First-principles data

Crystal & Symmetry & Case & Theory & Remark & Result & lab value \\
\hline
2H-TaS$_{2}$ & - & +3% uniaxial strain along [1-100], other dimensions held & r²SCAN+D3(BJ) & - & lowest Γ-point phonon frequency excluding acoustic modes (imaginary reported as negative) 23.76 cm-1 & - \\
delafossite CuGaO$_{2}$ & - & - & r²SCAN50 & - & theoretical direct band gap 7.694 eV & CuGaO2 (Pna21): band gap = 1.47 eV (powder, diffuse reflectance absorption edge) \\
P-4m2 AlInP2(112) [zincblende (110)] on P-4m2 AlInAs2(112) [zincblende (110)], fit 2 & - & - & HSE06 & not checked against measurements & valence band lineup (AlInP$_{2}$ measured from AlInAs$_{2}$) -0.54 eV; conduction band lineup (AlInP$_{2}$ measured from AlInAs$_{2}$) 0.23 eV & - \\
spinel ZnCo$_{2}$O$_{4}$ & - & - & r²SCAN+U & - & maximum phonon frequency 736 cm-1; ⟨ω$_{ph}$⟩ 444 cm-1; equivalent Debye temperature for the first phonon frequency moment 852 K; maximum phonon gap width Δω$_{max}$ 0 cm-1; ZPVE 82.6 meV per atom; mass-specific isochoric heat capacity at 298 K 0.480 J/(g K) & - \\
C$_{13}$H$_{14}$O$_{3}$ & P$\bar{1}$ & - & r²SCAN+rVV10 & - & C44 6.4 GPa; C55 8.4 GPa; C66 6.3 GPa; C14 -0.3 GPa; C15 -1.5 GPa; C16 0.0 GPa & - \\
Mg$_{2}$AlCr$_{3}$S$_{8}$ & R$\bar{3}$m & - & r²SCAN & - & effective mass of conduction electrons within the a–b plane 0.93 m_0; electron effective mass along the c axis 13 m_0 & - \\
C$_{18}$H$_{14}$F$_{4}$I$_{2}$N$_{2}$S$_{2}$ & P$\bar{1}$ & - & r²SCAN+rVV10 & - & 2p-projected electron count per C site in the occupied bands 2.7; occupied C 2p band center relative to the valence band maximum -4.71 eV; 1s-projected electron count per H site in the occupied bands 0.7; occupied H 1s band center relative to the valence band maximum -5.12 eV; 2p-projected electron count per N site in the occupied bands 3.6; occupied N 2p band center relative to the valence band maximum -3.69 eV & - \\
BaGeTeO6 & P-6c2 & neutral Ge vacancy, Ge-rich & r²SCAN & - & change in total magnetization 0.0 μ_B & - \\
ordered PtSe$_{0.5}$S$_{1.5}$ & C2/m & - & r²SCAN+rVV10 & - & electron m* (∥ b) 0.40 m_0; electron mass 5° off the c-axis 0.60 m_0; electron effective mass at 5° from the normal to the bc plane 1.4 m_0 & - \\
ZrTeSe$_{4}$ & C2/m & - & PBE0-1/3 & - & theoretical electronic band gap 2.05 eV & - \\
MgZnSnF$_{6}$ (10$\bar{1}$1) & P312 & F termination above F and Zn, from the bulk band edges & r²SCAN & - & VBM depth below vacuum 6.86 eV & - \\
Sc2MoPt9 & P4/mmm & - & r²SCAN & - & Fermi-level density of states g(E$_{F}$) in the presence of SOC 0.37 per eV per atom & - \\